DFT results

compound, symmetry, case, method, remark, result, lab value
tetragonal ScMnAsO, "P4/nmm, No. 129", spins 90° spiral, DFT-PBEsol, doubtful, energy relative to the parallel start 58.03 meV per Mn atom, -
tetragonal CsRb₂ReO₄, "I4̄2m, No. 121", -, HSE06+BSE, -, binding energy of the lowest direct exciton 2.469 eV, -
tetragonal KAgF₄, "I4/mcm, No. 140", electrons, r2SCAN + SOC, "The electrons are so heavy that they may hop rather than move in bands, which the calculation assumes", Seebeck coefficient at 900 K (doping 1e+18 per cm³) -833 μV/K; Seebeck coefficient at 900 K (doping 1e+19 per cm³) -634 μV/K; Seebeck coefficient at 900 K (doping 1e+20 per cm³) -436 μV/K; Seebeck coefficient at 900 K (doping 1e+21 per cm³) -235 μV/K, -
monoclinic C₁₁H₁₀O₃N₂S, "Cm, No. 8", -, r2SCAN+rVV10, -, nearest neighbours (C–H) 1.08 Å; nearest neighbours (C–O) 1.21 Å; nearest neighbours (C–N) 1.30 Å; nearest neighbours (C–S) 1.71 Å, -
rhombohedral SrAl₂TiO₆, "R3̄, No. 148", -, DFT-PBEsol, -, formation energy -3.09 eV/atom, -
tetragonal ScZrMoO₆, "P4₂nm, No. 102", -, r2SCAN+U, -, mean Bader charge (Sc) 2.15 e; mean Bader charge (Zr) 2.71 e; mean Bader charge (Mo) 2.71 e; mean Bader charge (O) -1.26 e, -
C15 NaPt₂, -, -, DFT-r2SCAN, -, volume 17.6 Å³/atom, volume 17.45 Å³/atom (diffraction)
SrPtCuZn, R3m, -, DFT-PBEsol, -, bulk modulus 64 GPa, -
Na2CoS2, Ibam, -, DFT-r2SCAN, -, largest spin moment within a sphere 2.18 μB, -
cubic Cs₂TaBr₆(110), "Fm3̄m, No. 225", 7.5 Å film, r2SCAN+SOC, doubtful: it includes the strain energy of another functional's geometry, surface energy 0.11 J/m2, -
Hf3Ti3GaSb2, P-62m, -, DFT-r2SCAN, -, field gradient Vzz (Hf) -16.4 ×10²¹ V/m²; field gradient's asymmetry (Hf) 0.54; quadrupole coupling size (Hf) 1333 MHz; highest NQR line (Hf) 277 MHz; field gradient Vzz (Ti) 0.72 ×10²¹ V/m²; field gradient's asymmetry (Ti) 0.52, -
SrP2, P21/c, "P vacancy, site 4e at 0.43 0.6 0.28, in the growth that favours it most", r2SCAN with HSE06 band edges, -, formation energy with Fermi level in mid gap 1.10 eV, -
tetragonal Cs₃Ta(O₂)₄, "I4̄2m, No. 121", -, DFT-r2SCAN, -, electron Frohlich coupling 6.77; hole Frohlich coupling 17.8; mean longitudinal polar phonon 23 meV, -
monoclinic UB₄O₈, "C2/c, No. 15", at 600 K, r2SCAN+U, -, frequency below which heat is carried (50%) 83 cm-1; frequency below which heat is carried (90%) 591 cm-1, -
orthorhombic Ca₇AgCu₆O₁₂Cl₄, "Amm2, No. 38", -, r2SCAN+rVV10, -, bulk modulus 89 GPa, -
PtZn3, Pmm2, -, DFT (LDA), -, bulk modulus 190 GPa, -
rhombohedral Ba₆Rh₅O₁₅, "R32, No. 155", -, DFT-r2SCAN, -, shear modulus 44.9 GPa; Young's modulus 116 GPa; Poisson ratio 0.29; density 6.70 g/cm³; hydrostatic bulk modulus 90.6 GPa; universal anisotropy index 0.34, -
orthorhombic YPdIn₄, "Cmcm, No. 63", -, DFT-r2SCAN, -, width of hyperbolic range 0.00 eV; mean interband ε2 from 800 to 2500 nm 45, -
tetragonal Ba₂CaAu₃Sn₄, "P4̄m2, No. 115", -, DFT-r2SCAN, -, width of hyperbolic range 0.00 eV; mean interband ε2 from 800 to 2500 nm 27, -
rhombohedral Pt₂AgSn₄, "R3̄m, No. 166", -, OFR2, -, calculated band gap 0.00 eV, -
tetragonal CrMn₃Rh₁₂, "P4/mmm, No. 123", -, DFT-r2SCAN, -, mean Bader charge (Cr) 1.05 e; mean Bader charge (Mn) 0.91 e; mean Bader charge (Rh) -0.32 e, -
trigonal HfZrN₂, "P3̄m1, No. 164", -, DFT-PBEsol, -, lowest optical phonon at the zone centre (negative if imaginary) 101.8 cm⁻¹; resistivity from phonons at 300 K (in the basal plane) 26.90 μΩ cm; resistivity from phonons at 300 K (along c) 7.288 μΩ cm; electron-phonon coupling constant λ 0.351; electrons' mean free path at 300 K 9.756 nm, -
tetragonal NbCuSi, "I4/mmm, No. 139", -, DFT-r2SCAN, -, plasma frequency 3.01 eV; rms Fermi velocity 4.98 ×10⁵ m/s; resistivity times mean free path 28.5 ×10⁻¹⁶ Ω m²; lowest plasma frequency 2.95 eV; highest plasma frequency 3.04 eV; resistivity times mean free path along best axis 26.8 ×10⁻¹⁶ Ω m², -
triclinic W₂Se₃Te, "P1, No. 1", "S_Se center (site 5 of 6), 1 in 12", DD-r2SCANH, -, calculated widest gap near the Fermi level 1.351 eV; calculated gap between filled and empty levels 1.351 eV, -